Simulation summary

In2AsPS6 in Imm2, orthorhombic by PBEsol+SOC -> theoretical bandgap energy 1.07 eV
amorphous hafnium lanthanum aluminum titanium oxide (Hf0.54La0.24Al0.11Ti0.11O1.825) by r²SCAN+rVV10 (remark: a learned potential made the glass) -> Cahill minimum lattice thermal conductivity at 300 K 0.87 W/(m K), Cahill-Pohl minimum thermal conductivity at high temperature 0.96 W/(m K), P-wave velocity VP 4.79 km s⁻¹, shear sound velocity 2.40 km s⁻¹
ZnCrF6 in R-3, -2.4% uniaxial strain along [0001] by hybrid DFT (HSE06) -> max. atomic spin moment ms 1.733 Bohr magnetons, E(ε) − E(0) 1.450 meV atom⁻¹, stress along the uniaxial loading direction (positive for tension) -1.461 GPa
Cs3Rb2InCl6 in C2/m, monoclinic by r²SCAN+rVV10 -> electron effective mass me* along the b direction 0.48 m0, electron mass parallel to the c-axis 0.59 m0
Fm-3m HfO2(111) on F-43m InSb(111)A by r²SCAN+rVV10 -> work of separation per unit area 0.37 J m⁻², shortest nearest-neighbour distance across the interface 2.81 angstrom
In in I4/mmm, tetragonal by DFT (r2SCAN) -> resistivity temperature coefficient α at 300 K 0.34 % per K, electrical resistivity at 77 K 2.4 micro-ohm cm, lowest 8 nm nanowire resistivity among the three axes at 300 K 18 micro-ohm cm, current-weighted average electron MFP ⟨ℓ⟩ at 300 K 7.7 nm, Drude lifetime τD at T = 300 K 4.3 fs, electronic thermal conductivity from the Wiedemann–Franz law at 300 K 72 W/(m K)
FeGa(BO3)2 in R-3 by r²SCAN+U -> mean atomic spin moment of iron including its induced spin density 5 Bohr magnetons
Rb2TlNpSe4 in P2/m, monoclinic by r²SCAN+rVV10 -> minimum neptunium–selenium bond distance d_min 2.89 angstrom, minimum thallium–selenium bond distance d_min 2.93 angstrom, minimum rubidium–selenium bond distance d_min 3.37 angstrom
Cu6TaVS8 in P-4m2, tetragonal by DFT (r2SCAN) -> Bader partial charge averaged over Cu sites 0.51 e, Bader partial charge averaged over Ta sites 1.86 e, Bader partial charge averaged over V sites 1.48 e, Bader partial charge averaged over S sites -0.80 e
In2O3 in Pbcn, orthorhombic by r²SCAN+rVV10 -> net magnetic moment μ 0.00 μB/atom
LiO2 in Pbca by DFT (r2SCAN) -> theoretical lowest direct bandgap 0.52 eV
Rb3Mn2I2Cl5 in I4/mmm, tetragonal by r²SCAN+U+rVV10 -> me* (∥ ab) 0.97 m0, electron mass parallel to the c-axis 15 m0
Pb3S2Se in P-3m1, trigonal by revTPSS -> theoretical bandgap energy 0.39 eV
K2Ca2NpO6 in C2/m by r²SCAN+U -> average Bader volume of K 20.2 Å^3, average Bader volume of Ca 12.1 Å^3, average Bader volume of Np 14.3 Å^3, average Bader volume of O 17.3 Å^3
Pb2HgO2F2 in C2/m, monoclinic by r²SCAN shifted to the HSE06 gap -> direct-transition absorption onset at α = 1 × 10⁴ cm⁻¹ 3.84 eV, theoretical absorption onset relative to the band gap 0.24 eV, direct-transition absorption onset at α = 10 × 10⁴ cm⁻¹ 4.29 eV, 589 nm absorption coefficient due to k-conserving transitions 0.00 per μm, ideal PCE at 0.5 μm absorber thickness (direct transitions only) 0.2 %
CaBrCl in P3m1 by r²SCAN+rVV10 -> average electron effective mass 0.95 m0
Ca2CoSi2 in C2/m, monoclinic by DFT (r2SCAN) -> density of states at the Fermi level 0.44 per eV per atom
Ti3SnO8 in Cmmm, orthorhombic, (100) slab, against: GaAs by DFT (r2SCAN) (remark: about 0.5 eV more on a face of like energy) -> surface ionisation potential from a semi-local functional 7.27 eV, depth of the conduction band minimum below the vacuum level in semilocal DFT 5.09 eV
Sr3Pt5In6 in Pmmn, orthorhombic by DFT (r2SCAN) -> heat of formation -0.79 eV per atom
Zr6GeP2 in P-62m by DFT (r2SCAN) -> heat of formation -1.01 eV per atom
SrCuSeF in P4/nmm, tetragonal, (001) biaxial strain, ε = +0.75% by DFT (LDA) -> average electron effective mass 0.22 m0
Pd7Te3 in C2/m, monoclinic by DFT (r2SCAN) -> spectral reflectance R(λ) at 450 nm 50 %, spectral reflectance R(λ) at 550 nm 57 %, spectral reflectance R(λ) at 633 nm 59 %, spectral reflectance R(λ) at 650 nm 60 %
LiCoC4O4 in P-43m, at 8 GPa by hybrid DFT (HSE06) -> a 5.296 angstrom, density 1.989 g/cc, ⟨dNN⟩ 1.267 angstrom, minimum first-shell distance around Co 1.687 angstrom, distance from Co to its farthest first-shell neighbor 1.687 angstrom, relative change in volume ΔV/V0 -14.33 %; vs experiment: LiCoC4O4 (P-43m) at ambient pressure: a = 5.542 Å (crystal structure determination)
B6C in R-3m, rhombohedral, Zn atom occupying a B lattice site (next to 1 C), 1/48 substitution by DFT (PBEsol) (remark: doubtful: the cell isn't fully relaxed) -> substitution energy E_sub 3.46 eV